First-principles data

The Vac_Al⁰ defect in pentacalcium trialuminate (Cmc21) (4a site (0, 0.2, 0.3), Al-rich conditions) was studied in r²SCAN, where its defect formation enthalpy ΔHf equals 12.03 eV.
The F_O defect in Cs3LiTi7O16 (P1) (1a site at (0.15, 0.44, 0.23)) was studied in r2SCAN with HSE06 band edges (remark: further charges may be stable; Its formation energy is below zero at every Fermi level, so either the crystal takes up this defect in bulk, or a competing phase that would limit it isn't listed), where its PL band width W(300 K) for hole capture by the 0 state equals 0.67 eV.
Experiment gives SnS (Pnma) a band gap of 1.06 eV (single crystal, 300 K, indirect, XPS and IPES). Within HSE, tin monosulfide (P212121) is found to have a computed electronic band gap of 1.77 eV.
Y2CuAg3 (P4mm) was studied in r²SCAN, where its PDOS(EF) of yttrium 4d orbitals per eV per atom of Y equals 0.65, its PDOS(EF) of copper 3d orbitals per eV per atom of Cu equals 0.043 and its PDOS(EF) of silver 4d orbitals per eV per atom of Ag equals 0.024.
CaY5N6 (C2/m) was studied in r²SCAN, where its imaginary part of the interband dielectric function at 0.5 eV equals 13, its imaginary part of the interband dielectric function at 0.75 eV equals 6.4, its imaginary part of the interband dielectric function at 1 eV equals 3.2, its imaginary part of the interband dielectric function at 1.25 eV equals 1.6, its imaginary part of the interband dielectric function at 1.5 eV equals 0.94 and its imaginary part of the interband dielectric function at 2 eV equals 3.9.
ordered Na1.5Li0.5PbO3 (C2/m) was studied in r²SCAN, where its root mean square displacement (RMSD) of Na along the crystallographic a axis at 298 K equals 0.109 Å, its u_rms(Na) along b at 298 K equals 0.106 Å, its rms vibrational amplitude of sodium in the c direction at 298 K equals 0.100 Å, its root mean square displacement (RMSD) of Li along the crystallographic a axis at 298 K equals 0.146 Å, its u_rms(Li) along b at 298 K equals 0.146 Å and its rms vibrational amplitude of lithium in the c direction at 298 K equals 0.182 Å.
Within r²SCAN, Hf2SnB (P63/mmc) is found to have an optical absorption per unit volume of a small spherical particle in water between 400 and 700 nm of 13 μm²/μm³ and an optical absorption per unit volume of a small spherical particle in water between 700 and 1350 nm of 6.0 μm²/μm³.
When BiCuOSe (P4/nmm) is measured, the longitudinal speed of sound is 3290 m/s, the transverse speed of sound is 1900 m/s (298 K) and the Debye temperature is 243 K (polycrystal, from elastic constants, from ultrasonic speeds of sound). Within MS2, bismuth copper oxyselenide (P4/nmm) is found to have a vL of 3.87 km s⁻¹, a vT of 1.98 km s⁻¹ and a ΘD of 255 K.
Within HSE, CuGeF6 (P-1) is found to have a high-frequency dielectric constant ε∞ of 2.23, a refraction index of 1.49, an optical anisotropy Δn of 0.043, a reflectance in the transparent region below the gap of 0.039 and a clamped-ion polarisability of 6.48 Å³ per formula unit.
Experimentally, SnSe2 (P-3m1) has a volume of 25.74 Å³/atom (diffraction). Within PET-OMAD-S+D3(BJ) (machine-learned potential), CdI2-type tin diselenide (remark: doubtful: it relaxed to a cell whose proportions differ from the given one's by over 8%) is found to have a volume per atom of 23.3 Å^3/atom.
a face-centered cubic Ac(111)/hexagonal Pt2Ge(10-10) stack was studied in r2SCAN+rVV10, where its work per unit area to separate the interface into two free surfaces equals 3.56 J/m2, its minimum distance across the interface d_min equals 2.89 Å and its Φ(Ac) − Φ(Pt2Ge) equals -1.92 eV.
Mn2PaF11 (C2/c) was studied in r2SCAN+U, where its average Mn Bader charge equals 2.07 e, its average Pa Bader charge equals 3.35 e and its average F Bader charge equals -0.68 e.
Within r²SCAN, gadolinium oxyselenide (P-3m1) is found to have a ΔHf of -3.34 eV atom⁻¹.
Within r²SCAN, Pd4Pt7In (P-1) is found to have a net magnetization of 0.22 μB/atom.
C8H9CoNO6 (P-1) was studied in r2SCAN+rVV10, where its EFG tensor eigenvalue Vzz for N equals -6.17 ×10²¹ V/m², its EFG asymmetry (N) equals 0.47, its N NQCC (absolute value) equals 3.05 MHz, its frequency of the uppermost N NQR line equals 2.65 MHz, its EFG tensor eigenvalue Vzz for Co equals 10.2 ×10²¹ V/m² and its EFG asymmetry (Co) equals 0.82.
Within r²SCAN, MgMoRu2 (P4/mmm) is found to have a ρ of 9.038 g cm⁻³, a nearest-neighbor distance averaged over all atoms of 2.654 Å, a cell parameter a of 3.075 Å, a c of 6.264 Å and a ⟨d⟩ from the Mo site to its 8 NNs of 2.628 Å.
Within r²SCAN, palladium diarsenide (C2/c) (at 300 kelvin) is found to have a cubic anharmonic force as a percentage of the harmonic force at classical thermal displacements of 15, a % of heat-carrying phonon scattering from 4ph processes of 11 and a percentage of κ_lat carried by phonon coherences of 0.00.
Within WC, HfNb9 (P4/mmm) is found to have a computed electronic band gap of 0.00 eV.
Within r2SCAN+rVV10, ordered Sr0.5Ca0.5Se (R-3m) (temperature: 300, grain: 20) is found to have a phonon thermal conductivity along the c axis at room temperature from r2SCAN Boltzmann transport calculations of 9.98 W/m-K.
Within r²SCAN, ordered Ta0.25Nb0.75Ir (Pmma) is found to have a reflectivity at 450 nm of 56 %, a reflectivity at 550 nm of 53 %, a reflectivity at 633 nm of 53 % and a reflectivity at 650 nm of 53 %.
Within r2SCANh, TiZn16Sn15As8P24 (P1) is found to have a volume per atom of 23.0 Å^3/atom.
Within r2SCAN and HSE06, Gd2ZnO4 (C2/m) is found to have a total (electronic + ionic) dielectric constant of 19.3.
Within r²SCAN, a (100)-oriented LuRu3O9 surface (P21/m) (terminated by 2 O (out of 3 O), with 2 Ru, O, O (out of 3 O) and 2 O beneath) is found to have a surface formation energy of 1.35 J/m2.
Within r²SCAN, Ti2Ag5 (R-3m) (at 12 GPa) is found to have a cell parameter a of 2.833 Å, a c of 47.83 Å, a ρ of 9.514 g cm⁻³, a nearest-neighbor distance averaged over all atoms of 2.784 Å, a smallest first-neighbour distance of titanium of 2.701 Å and a longest Ti bond length in the first coordination shell of 2.833 Å.